Formula, Space group, Case, Method, Remark, Result, experiment
Y3Al4Sn2, P-62m, -, DFT-r2SCAN, -, calculated band gap with SOC 0.00 eV, -
Cu2CdSiS2Se2, C2, +2.25% shear strain between [100] and [010], PBEsol+D3(BJ), -, hole conductivity effective mass (directional harmonic mean) 0.334 m₀, -
Mg2AlNbO6, Fm-3m, -, DFT-PBEsol, doubtful, hole conductivity effective mass (directional harmonic mean) 1.401 m₀, -
Sr2NiTeO6, P21/c, -, r²SCAN+U, -, modulus of the nickel nuclear quadrupole coupling e²Qq/h 0.781 MHz; maximum nickel nuclear quadrupole resonance (NQR) frequency 0.434 MHz; principal EFG component Vzz at the Te site 0.46 ×10²¹ V/m²; asymmetry parameter η of the Te EFG tensor 0.16, -
Ac3Mg2Au3In, Amm2, -, DFT-r2SCAN, -, density 9.67 g cm⁻³; decomposition energy (negative if stable) -5 meV atom⁻¹; cohesive energy Ec 3.70 eV per atom; density of states at the Fermi level 0.69 per eV per atom, -
BaFeF4, Cmc21, -, r²SCAN0, -, lattice constant a 4.260 angstrom; cell parameter along the b axis 14.843 angstrom; unit-cell parameter c 5.713 angstrom, "a = 4.24, b = 14.873, c = 5.834 Å (diffraction, on the paper's own axes)"
K2Sr2PuO6, C2/m, -, DFT-r2SCAN, -, E_hull 47 meV atom⁻¹; cohesive energy Ec 4.96 eV per atom; density 4.73 g cm⁻³; formation energy E_f calculated with spin–orbit coupling (SOC) -2.680 eV per atom, -
Mn11RhSe12, C2/m, -, DFT-r2SCAN, -, volume 20 Å^3/atom, -
RhCuTe4, P2/m, +0.8% uniaxial strain along [100], SevenNet-l3i5 (machine-learned potential), -, min. optical phonon freq. at Γ (imag. as negative) 34.41 1/cm, -
MnCo2Si, Fm-3m, on the lattice of MnRh2Si, SevenNet-0 (machine-learned potential), -, G_Hill 37.85 GPa; Young's modulus (Voigt–Reuss–Hill average) 102.2 GPa; elastic tensor component C11 149.4 GPa; elastic tensor component C12 96.51 GPa; elastic tensor component C44 48.09 GPa; Poisson's ratio νH in the Hill approximation 0.351, -
KU2(PO4)3, R-3c, -, r²SCAN+U, -, mean net atomic charge of K from Bader analysis 0.91 e; mean net atomic charge of U from Bader analysis 2.80 e; mean net atomic charge of P from Bader analysis 3.90 e; mean net atomic charge of O from Bader analysis -1.52 e, -
Ba2InF8, C2/m, -, DFT-r2SCAN, -, saturation magnetic polarisation Js 0.070 T, -
a-O0.6667Zr0.3333, -, "Zn at an interstitial site (Zn_{i}), mean over sites", DFT-r2SCAN, the same calculation in HSE06 failed its lab check; a learned potential made the glass, double donor level (2+/+) above Ev 3.47 eV; donor level (+/0) above Ev 2.69 eV; transition level (2+/0) above Ev 3.08 eV, -
In2S5, Cc, -, r²SCAN+rVV10 and r²SCAN, signs depend on the cell's orientation, piezoelectric matrix element d31 (strain-charge form) 41.3 pC/N; piezoelectric matrix element d32 (strain-charge form) 74.5 pC/N; piezoelectric matrix element d33 (strain-charge form) -136 pC/N; piezoelectric matrix element d35 (strain-charge form) -69.0 pC/N, -
ordered Hf0.75Ti0.25Zn, P4/mmm, -, DFT-r2SCAN, -, density of electronic states at εF 0.23 per eV per atom, -
CuAu6, P4/mmm, -, DFT-r2SCAN, -, mean net atomic charge of Cu from Bader analysis 0.45 e; mean net atomic charge of Au from Bader analysis -0.07 e, -